Simulation summary

[r2SCAN] BaIr2Sn4 [Pnma]: mean Bader effective charge Q_B of Ba = 1.13 e, mean Bader effective charge Q_B of Ir = -1.35 e, mean Bader effective charge Q_B of Sn = 0.39 e
[r²SCAN+rVV10 and HSE06] Rb3NiO2 (rubidium nickel oxide) [#136]: static dielectric constant = 12.5
[r²SCAN with HSE06 band edges] MoB on a diamond(110) substrate (remark: this method failed its lab check): electron barrier height = 4.31 eV, hole barrier height = 0.99 eV
[r²SCAN+U] Pu2O(PO4)2 [#20]: energy above the ground-state hull = 0.0 meV per atom, D_calc = 5.79 g cm⁻³
[SOGGA] intermetallic Hg4Ag [#87]: DOS within ~0.2 eV of E_F = 0.313 states/eV per atom
[r2SCAN] Ba3HfF10 (barium hafnium fluoride) [#63]: bulk modulus B = 65 GPa
[r²SCAN with HSE06 band edges] ordered Ba0.75Sr0.25O [#65], La at the Sr position, in the growth limit that most favours this defect (remark: further charges may be stable): formation energy (charge +2, Fermi level at VBM) = -3.15 eV, formation energy (charge +1, Fermi level at VBM) = -3.37 eV, formation energy (charge 0, Fermi level at VBM) = 0.03 eV
[r2SCAN] Pd6Cu2In [C2/m]: Pd 4d contribution to N(E_F) in states per eV per Pd atom = 0.66, Cu 3d contribution to N(E_F) in states per eV per Cu atom = 0.16, In 5s contribution to N(E_F) in states per eV per In atom = 0.11, In 5p contribution to N(E_F) in states per eV per In atom = 0.20
[r2SCAN] K2H6CoP2O8 [#12], neutral missing H atom (next to 1 O), 38 atoms/cell: net spin magnetisation per cell = 7 Bohr magnetons, maximum atom-resolved spin moment = 2.982 Bohr magnetons
[r²SCAN+rVV10 with HSE06 band edges] P213 OsSi(100) on P-4m2 HgCdTe2(001) [zincblende (100)]: E_c(OsSi) - E_c(HgCdTe2) = 0.71 eV
[r2SCAN] WFeCo [Imma]: D_calc = 13.3 g cm⁻³
[PBEsol+DMFT] PdAg2F5 (palladium silver fluoride) [#12]: largest local d moment surviving at long times in the paramagnet = 1.673 Bohr magnetons, instantaneous d-shell moment (maximum over sites) = 1.759 Bohr magnetons
[r2SCAN] Y4AlTe (yttrium aluminum telluride) [#62]: mean Bader effective charge Q_B of Y = 1.12 e, mean Bader effective charge Q_B of Al = -2.68 e, mean Bader effective charge Q_B of Te = -1.79 e
[r2SCAN] Cu2MnAl Heusler alloy [#225]: mean atomic volume = 12.9 Å3/atom [measured: volume 13.17 Å³/atom (diffraction)]
[r²SCAN+rVV10] intermetallic Sr2PdBi2 [#12]: intensity reflection coefficient at 450 nm = 38 %, intensity reflection coefficient at 550 nm = 40 %, intensity reflection coefficient at 633 nm = 35 %, intensity reflection coefficient at 650 nm = 35 %
[SevenNet-l3i5 (machine-learned potential)] ordered AlGaSe1.5S0.5Te [#8], 1/1 SL: ΔH_f = -0.66 eV atom⁻¹
[r2SCAN] intermetallic Au2In3 (0001) [#194]: surface energy γ = 0.66 J/m²
[r²SCAN+U] CsTiW2O8 [C2/m]: hole eff. mass (b direction) = 15 mₑ, m* of holes at 2° from the a-axis = 22 mₑ
[r²SCAN+rVV10] Y2Cl3 [C2/m], at 300 K: a-axis phonon thermal conductivity κ_ph = 2.3 W m⁻¹ K⁻¹, phonon thermal conductivity along b = 6.3 W m⁻¹ K⁻¹, LTC along the c-axis = 2.6 W m⁻¹ K⁻¹
[r²SCAN+U] KCa2PuO6 [R3]: first-neighbor distance r(Pu–O) = 1.99 Å, first-neighbor distance r(Ca–O) = 2.29 Å, first-neighbor distance r(K–O) = 2.53 Å
[r2SCAN] Fe2S3N [#12], C2/m configuration, 50% heteroatomic pairs: DOS within ~0.4 eV of E_F = 0.372 states/eV per atom, ΔE vs. Pm order = 8.067 meV per atom
[Stillinger-Weber (force field)] ordered Cd0.5Hg0.5S0.5Se0.5 [#156]: min. optical phonon freq. at Γ (imag. as negative) = 67.85 cm⁻¹
[r2SCAN] Ba2MnN3 (barium manganese nitride) [#64]: net magnetization = 0.00 μB/atom
[r2SCAN] intermetallic Ti8Zn [#139]: mean Bader basin volume V_Bader of Ti = 16.2 Å³, mean Bader basin volume V_Bader of Zn = 22.5 Å³
[r2SCAN] La2Pd2Pt6P (lanthanum palladium platinum phosphide) [#38]: intensity reflection coefficient at 450 nm = 53 %, intensity reflection coefficient at 550 nm = 57 %, intensity reflection coefficient at 633 nm = 59 %, intensity reflection coefficient at 650 nm = 59 %
[HSE06] BaSn(OH)6 [P21/c]: high-frequency dielectric constant = 2.71, refr. index = 1.65, refractive index anisotropy (Δn) = 0.016, electronic zero-frequency reflectivity R(0) = 0.060, high-frequency polarizability α_∞ = 12.6 Å³ per formula unit
[r2SCAN] La3YSc4O12 (lanthanum yttrium scandium oxide) [#6] (remark: signs depend on the cell's orientation): second-order nonlinear coefficient d11 = 0.78 pm/V, second-order nonlinear coefficient d12 = -0.46 pm/V, second-order nonlinear coefficient d33 = -0.27 pm/V, second-order nonlinear coefficient d31 = 0.23 pm/V, second-order nonlinear coefficient d32 = -0.09 pm/V, second-order nonlinear coefficient d13 = -0.06 pm/V
[r2SCAN] Mn2FeB2 (manganese iron boride) [#65]: Fermi-level density of states = 0.42 per eV per atom
[r2SCAN] intermetallic La2Ni [#189]: spectral width of the hyperbolic regime = 0.00 eV, average interband ε₂ between 800 and 2500 nm = 41
[r²SCAN with HSE06 band edges] Si2(CN2)N2 [#41], Ti at the C position: ZPL energy for electron capture by the +1 charge state = 4.14 eV, lattice reorganization energy λ (e⁻ capture, initial q = +1) = 1.06 eV, mean energy of the phonons coupled to electron capture by a center of charge +1 = 66 meV, classical ΔE_b for nonradiative electron capture at charge +1 = 2.24 eV, PL peak position for radiative electron capture by the +1 charge state = 3.08 eV, emission FWHM at 300 K for electron capture in charge state +1 = 0.67 eV
[r²SCAN+rVV10] Sr2Ni2Ge (strontium nickel germanide) [#166]: ΔH_f = -0.31 eV atom⁻¹
[r²SCAN+rVV10] Pb2GeSbS5 [#36]: first-neighbor distance r(Ge–S) = 2.25 Å, first-neighbor distance r(Sb–S) = 2.46 Å, first-neighbor distance r(Pb–S) = 2.86 Å